DFT results

- monoclinic NiAsO4·H2O (No. 15): r2SCAN+U effective hole mass m_h parallel to [10−1] 1.9 m_e, hole effective mass along the b axis 4.2 m_e, hole effective mass at 3° from [101] 4.3 m_e
- monoclinic Bi6O16P2V (No. 5): r2SCAN+U electron DOS effective mass 15 m_e, effective density of states in the conduction band at 300 K 1.4e+21 per cm³, energy offset of the next same-spin conduction band 0.09 eV, hole effective mass 10 m_e, valence band DOS mass 8.4 m_e, effective density of states in the valence band at 300 K 6.1e+20 per cm³
- A15 Nb3Si (No. 223), -2.4% biaxial strain in the (111) plane: vdW-DF2 spectral reflectance at 589 nm 58.38 %, refractive index at a wavelength of 589 nm 3.923, k at 589 nm 3.670, refractive index at a wavelength of 193 nm 1.838, k at 193 nm 2.721
- α-pentatantalum trisilicide (No. 140): DFT-r2SCAN ρ_a(300 K) 87 uOhm cm, c-axis resistivity at 300 K 57 uOhm cm; vs measured: resistivity 108 μΩ cm
- a-Sb–Te–Se (36 at.% Sb, 42 at.% Te and 22 at.% Se): r2SCAN+rVV10 (remark: a learned potential made the glass) harmonic c_V at 500 K 0.215 J/(g K), harmonic c_V at 600 K 0.216 J/(g K)
- monoclinic cesium bismuth telluride (No. 12): r2SCANh calculated band-gap energy 1.0 eV; vs measured: band gap 0.1 eV (powder, 295 K, infrared diffuse reflectance)
- cubic ye'elimite (calcium sulfoaluminate): DFT-r2SCAN bulk modulus B 96 GPa
- cubic YAu2Bi intermetallic (No. 225): DFT-r2SCAN L* 84, a* -1, CIELAB b* (+ yellow, − blue) -4, chroma C* 4
- E-type gadolinium pyrosilicate (No. 62): DFT-r2SCAN ratio of bulk modulus to shear modulus 1.90, longitudinal speed of sound 6.00 km s⁻¹, speed of sound (transverse waves) 3.33 km s⁻¹, mean sound velocity v_m 3.71 km s⁻¹, Debye temp. 467 K, lower limit of lattice thermal conductivity 1.3 W/m-K
- a-TaHfGeSiOx (Ta:Hf:Ge:Si = 62:17:11:10): r2SCAN+rVV10 (remark: a learned potential made the glass) volumetric mass density 6.781 g/cm3, tensile modulus 87.497 GPa, average coordination number of the cations 5.388, average bond length 1.941 Å, per-atom formation energy -2.982 eV/atom
- Zr2W3TiC6 (P4mm): BLYP (remark: doubtful: it includes the strain energy of another functional's geometry) formation enthalpy -0.4 eV/atom
- tetragonal nickel gallium arsenide Ni6GaAs (No. 123): DFT-r2SCAN ħω_p (intraband, unscreened) 2.14 eV, lowest unscreened intraband plasma energy over electric-field directions 2.08 eV, lowest-energy plasmon 18.48 eV, plasmonic quality factor −ε_1/ε_2 at 633 nm 0.55, total solar absorptance of an opaque surface 33 %, T_vis of a 10 nm film 19 %
- In3GaTeS3 (Pm): r2SCAN+D3(BJ) lowest zone-centre optic mode frequency (negative when imaginary) 41.75 cm⁻¹, average high-frequency dielectric constant 10.02, mean long-wavelength refractive index 3.165
- BaTe (100)/PbS (111) interface: r2SCAN+rVV10 interface separation energy 0.32 J/m², shortest distance across the interface 3.19 Å, interfacial dipole shift -0.08 eV
- monoclinic Cs2S2Se3 (No. 12): r2SCAN+rVV10 Im ε_inter at ħω = 0.5 eV 0.47, Im ε_inter at ħω = 0.75 eV 1.3, Im ε_inter at ħω = 1 eV 2.1, Im ε_inter at ħω = 1.25 eV 2.0, Im ε_inter at ħω = 1.5 eV 2.1, Im ε_inter at ħω = 2 eV 3.8
- monoclinic hafnium zirconium vanadium nitride HfZrVN2 (No. 8), on the lattice of HfZrTiN2: PBEsol+DMFT calculated band-gap energy 0.0 eV
- orthorhombic MnFe2Sn3 intermetallic (No. 65): DFT-r2SCAN manganese 3d occupation number per atom 5.8, barycentre of the filled part of the Mn 3d band referenced to the Fermi energy -2.64 eV, iron 3d occupation number per atom 6.8, barycentre of the filled part of the Fe 3d band referenced to the Fermi energy -2.63 eV, tin 5s occupation number per atom 1.5, barycentre of the filled part of the Sn 5s band referenced to the Fermi energy -7.90 eV
- CsTl3In2Cl6 (C2/m): r2SCAN+rVV10 shifted to the HSE06 gap absorption threshold for vertical transitions at α = 1 μm⁻¹ 3.10 eV, calculated E_onset − E_g 0.02 eV, absorption threshold for vertical transitions at α = 10 μm⁻¹ 3.77 eV, linear absorption coefficient (direct transitions, 589 nm) 0.00 per μm, maximum theoretical PV efficiency for a 0.5-micrometer-thick absorber (direct absorption only) 3.5 %
- monoclinic Mg2Pt4Cu3 intermetallic (No. 12): DFT-r2SCAN Re ε_r at 633 nm wavelength -9.4, Im(ε) at 633 nm 22
- HfTiRh6 (P4/mmm): BEEF-vdW formation enthalpy -0.7 eV/atom
- TiSi2C3 (P3m1): TPSS (remark: doubtful) hole effective mass m_h* harmonically averaged over directions 0.760 m_e
- monoclinic ordered Zr0.5Ti0.5S2 (No. 10), 2D slab, 1 layer: rev-vdW-DF2 E_vac − E_CBM 5.9 eV
- rhombohedral HfNb2Au6 intermetallic (No. 166): DFT-r2SCAN minimum Nb–Nb interatomic distance 2.51 Å, minimum Au–Au interatomic distance 2.69 Å, distance between the nearest hafnium and niobium atoms 2.92 Å
- P42/nmc ZrO2(001) on P4/nmm BiOF(001): r2SCAN+rVV10 interface separation energy 1.21 J/m², shortest distance across the interface 2.28 Å, interfacial dipole shift 0.931 eV